Calculated properties

At the PBE level, Sc₂MgSi₂ in P4/mbm, tetragonal shows a density of 3.03 g/cm³, a cohesive energy of 4.44 eV/atom and a states at Fermi level of 0.36 per eV per atom.
According to r²SCAN, Tb₂O₃ in P6₃/mmc, hexagonal has a density of 8.63 g/cm³. As measured, Tb2O3 (cubic, Ia-3) has a density of 7.81 g/cm³.
According to r2SCAN+rVV10, InBO₂ in P2₁, monoclinic has a density of 4.13 g/cm³, an energy above competing phases of 129 meV/atom and a cohesive energy of 5.58 eV/atom.
According to PBEsol, double perovskite Cs₂CuBiCl₆ (at 2 GPa) has a lowest optical phonon at the zone centre (negative if imaginary) of 42.61 cm⁻¹.
According to r²SCAN, Si: silicon with 1 Ga added and 3 Si removed, structure d5f296 has an energy from the start of -0.62 eV.
At the PBE+D3(BJ) level, CuSnO₂ in P4mm, tetragonal (remark: doubtful) shows a lattice constant c of 4.035 Å.
At the PET-OMat-S (machine-learned potential) level, ReMnAl₂Si₂ in P4̄m2, tetragonal (remark: not the ground state) shows a lowest optical phonon at the zone centre (negative if imaginary) of 129.8 cm⁻¹.
At the r²SCAN level, Sc₂Pt in Pnma, orthorhombic shows a density of 7.75 g/cm³, an energy above competing phases of -69 meV/atom, a cohesive energy of 5.63 eV/atom and a states at Fermi level of 0.96 per eV per atom.
At the r²SCAN level, CsKFe₂S₄ in P1̄, triclinic shows a largest atomic moment of 3.27 μB, a magnetisation of 0.00 T and a lead of parallel spins over the best other order of -585 meV per magnetic atom.
According to DD-RSH-CAM with spin-orbit coupling, PbCdGeS₄ in I4̄, tetragonal has a theoretical band gap of 2.1 eV.
At the PBE level, LiI in Fm-3m shows a shear modulus of 12.4 GPa and a Young's modulus of 31 GPa. When it is measured, the shear modulus is 10.89 GPa (NaCl structure, polycrystal, 298 K, Voigt-Reuss-Hill average of single-crystal constants, from single-crystal elastic constants) and the Young's modulus is 27.45 GPa (NaCl structure, polycrystal, 298 K, Voigt-Reuss-Hill average of single-crystal constants, from single-crystal elastic constants).
At the PBE level, Pa₃Si in Pm3̄m, cubic shows an energy of formation of -0.3 eV/atom.
At the MACE-MPA-0 (machine-learned potential) level, Sr₂YTaO₆ in I4/m, tetragonal shows a volume of 15 Å³/atom. Experiment gives Sr2YTaO6 (P21/c) a volume of 14.04 Å³/atom (293 K, diffraction).
At the r²SCAN level, LaAlSi₂ in P3̄m1, trigonal shows a phonon-limited resistivity at 300 K along the best direction in r2SCAN of 20.11 μΩ cm, a ratio of the highest to the lowest resistivity by direction in r2SCAN of 9.19, a phonon-limited resistivity at 77 K by Ziman's formula in r2SCAN of 3.38 μΩ cm, a rise of the phonon-limited resistivity with temperature at 300 K of 0.39 % per K, a Drude lifetime of the electrons at 300 K in r2SCAN of 11.9 fs and a plasma energy in r2SCAN of 3.78 eV.
At the PBE level, cubic CdS in F4̄3m, cubic (at 2 GPa) (remark: doubtful) shows a mean linear thermal expansion coefficient at 300 K of 3.051 10⁻⁶/K. Experimentally, CdS (phase not stated) at ambient pressure has a linear thermal expansion coefficient of 4.2 10⁻⁶/K (polycrystal, 300 K, pressed).
At the r²SCAN level, LaLu3O6 in Pmc21 shows a density of 9.10 g/cm³, an energy above competing phases of 71 meV/atom and a cohesive energy of 7.15 eV/atom.